Q: What does TASK give for tetragonal strontium molybdate ((001) in-plane biaxial strain of +0.75%)?
A: The computed Eg^dir is 4.621 eV.

Q: What does r2SCAN+rVV10 give for amorphous SiN:H (53 at.% Si, 30 at.% N and 17 at.% H, 2.178 g/cm3) (remark: a learned potential made the glass)?
A: The electronic dielectric constant is 6.49 and the zero-frequency dielectric constant is 9.06.

Q: What does DFT-r2SCAN give for AlMnCu₂Se₄ in I4̄?
A: The Vzz(Mn) is -0.76 ×10²¹ V/m², the ηQ(Mn) is 0.00, the Mn quadrupolar coupling constant CQ (absolute value) is 6.07 MHz, the highest-frequency Mn NQR line is 1.82 MHz, the Vzz(Al) is 0.02 ×10²¹ V/m² and the Vzz(Se) is 6.58 ×10²¹ V/m².

Q: What does DFT-r2SCAN give for Au₄Pt₄Rh in I4/mmm?
A: The formation energy is 0.08 eV atom⁻¹.

Q: What does optB86b-vdW give for CaGeTe₂ in R3̄m?
A: The volumetric mass density is 5.17 g/cc and the energy relative to the most stable decomposition products is 70 meV per atom.

Task: estimate the DFT-r2SCAN result for RuCo₈Se₈ in Fm3̄m.
Answer: average volume of cobalt atoms by Bader partitioning 12.0 Å³, average volume of ruthenium atoms by Bader partitioning 15.9 Å³ and average volume of selenium atoms by Bader partitioning 21.5 Å³

Q: What does DFT-r2SCAN give for Ga₂Rb₂Sb₂O₇ in P3̄m1?
A: The V/N is 19.1 A^3/atom.

Task: estimate the optB88-vdW result for half-Heusler BiRhZr ((001) in-plane biaxial strain of +2%).
Answer: energy relative to the unstrained structure 10.71 meV per atom and ⟨σ∥⟩ (tension positive) 3.800 GPa

Task: estimate the v2-sregTM result for FeCoNi in P3m1 (on the lattice of RuCoNi).
Answer: net spin moment 1.71 μB per atom
Measurements on unstrained Fe0.3333Co0.3333Ni0.3333 (alloy, Fm-3m) find a saturation moment per atom of 1.7 μB (5 K, SQUID magnetometry).

Q: What does DFT-r2SCAN give for TiPd4Zn2Sn in P4/mmm?
A: The computed band gap including spin-orbit coupling is 0.00 eV.

Task: estimate the DFT-r2SCAN result for Mg2Pt in Pnma.
Answer: CIELAB lightness L* 88, redness (a*) -2, colour coordinate b* 11 and C* value in CIELAB color space 11

Task: estimate the r2SCAN+rVV10 result for MgBa₂S₃ in Pnma.
Answer: energy above hull (E_hull) 0.0 meV per atom, energy of cohesion 4.78 eV atom⁻¹ and volumetric mass density 3.99 g/cc

Task: estimate the r2SCAN with HSE06 band edges result for the O vacancy in calcium metavanadate in C2/m (atomic position 4i: 0.09, 0, 0.73) (remark: further charges may be stable).
Answer: FWHM at room temperature of the luminescence from electron capture by a centre of charge +2 0.61 eV

Task: estimate the DFT-HSE06 result for La2WO6 in P212121.
Answer: computed min. direct gap 4.86 eV, computed band gap including spin-orbit coupling 4.79 eV and computed direct gap Eg,dir with spin-orbit coupling included 4.80 eV

Task: estimate the DFT-HSE06 result for GaZnAg₆ in P6̄m2 (remark: doubtful: it includes the strain energy of another functional's geometry).
Answer: formation energy -0.02 eV atom⁻¹

Q: What does DFT-r2SCAN give for TaNb2Sn in Ama2?
A: The Vzz(Ta) is -3.79 ×10²¹ V/m², the ηQ(Ta) is 0.83, the Ta quadrupolar coupling constant CQ (absolute value) is 291 MHz, the highest-frequency Ta NQR line is 57.7 MHz, the Vzz(Sn) is -1.50 ×10²¹ V/m² and the ηQ(Sn) is 0.20.

Task: estimate the r2SCAN+rVV10 result for C3H7ClN6 in C2/m.
Answer: closest H–N contact distance 1.01 Å, closest C–N contact distance 1.32 Å and closest H–Cl contact distance 2.18 Å

Task: estimate the DFT-r2SCAN result for RhPd5Au6 in Immm.
Answer: closest Pd–Au contact distance 2.81 Å and closest Rh–Au contact distance 2.82 Å

Q: What does DFT (LDA) give for a sheet of ZrSnS3Se in Pmn21 (1 layer) (remark: doubtful)?
A: The VBM depth below vacuum is 6.48 eV.

Q: What does DFT-r2SCAN give for PbCuGd in P6₃/mmc?
A: The maximum spin moment within an atomic sphere is 7.19 Bohr magnetons and the altermagnetic stabilisation energy, min E_other − min EAM is -27 meV per magnetic atom.

Task: estimate the rev-vdW-DF2 result for TaTi4S6Se4 in P3m1.
Answer: V/N 19.9 A^3/atom

Q: What does PET-OMat-S+D3(BJ) (machine-learned potential) give for Hg₄Mg₄S₇Se in P3m1?
A: The formation energy is -0.80 eV atom⁻¹.

Task: estimate the DFT-r2SCAN result for AlPSeS₃ in P1 (at T = 300 K).
Answer: intragranular κ_lat along the a axis (grain size 100 nm) 3.7 W/mK, b-axis lattice thermal conductivity of a single 100 nm grain 3.5 W/mK and lattice contribution to the thermal conductivity along c within one grain of size 100 nm 3.9 W/mK

Q: What does DFT-r2SCAN give for RhZr₆As₂ in P6̄2m?
A: The Vzz(Rh) is 19.0 ×10²¹ V/m², the ηQ(Rh) is 0.00, the Vzz(As) is -1.01 ×10²¹ V/m², the ηQ(As) is 0.00, the As quadrupolar coupling constant CQ (absolute value) is 7.57 MHz and the highest-frequency As NQR line is 3.79 MHz.